Computed values

In experiments on CsF (Fm-3m), the volume is 27.11 Å³/atom (diffraction). Calculations on rock-salt CsF (Fm-3m) with LDA yield a volume of 25 Å³/atom. When PbFCl (P4/nmm) is measured, the volume is 20.32 Å³/atom (diffraction). Calculations on matlockite (PbFCl) (P4/nmm) with PBE yield a volume of 21 Å³/atom. With r²SCAN, we obtain for Mg2RhAl (F-43m) a volume of 16 Å³/atom. Experiment gives RbW3O9 (P63/mcm) a volume of 13.80 Å³/atom (diffraction). With r²SCAN, we obtain for hexagonal tungsten bronze RbW3O9 (P6/mmm) a volume of 14 Å³/atom. Calculations on SnSi3 (P3m1) (-0.8% biaxial strain in the (0001) plane) with PBEsol yield a volume of 23 Å³/atom. Experimentally, CaC2 (P-1) has a volume of 16.32 Å³/atom (diffraction). Calculations on CaC2-I (I4/mmm) with r²SCAN yield a volume of 16 Å³/atom. Experiment gives CaSi (Cmcm) at ambient pressure a volume of 24.22 Å³/atom (diffraction). With PBEsol, we obtain for CrB-type CaSi (Cmcm) (at 2 GPa) a volume of 22 Å³/atom. In experiments on ZrOs (Pm-3m), the volume is 17.37 Å³/atom (diffraction). With PBEsol, we obtain for CsCl-type ZrOs a volume of 17 Å³/atom. Calculations on LiSGaF (LiSrGaF6) (P-31c) with r2SCAN+rVV10 yield a volume of 13 Å³/atom. When BN (F-43m) is measured, the volume is 5.91 Å³/atom (diffraction). Calculations on BN (Fmm2) with rev-vdW-DF2 yield a volume of 9 Å³/atom. Calculations on MoSi (Pm-3m) with r²SCAN yield a volume of 14 Å³/atom. In the lab, KPrO2 (R-3m) shows a volume of 17.83 Å³/atom (diffraction). Calculations on KPrO2 (R-3m) with r2SCAN+rVV10 yield a volume of 18 Å³/atom.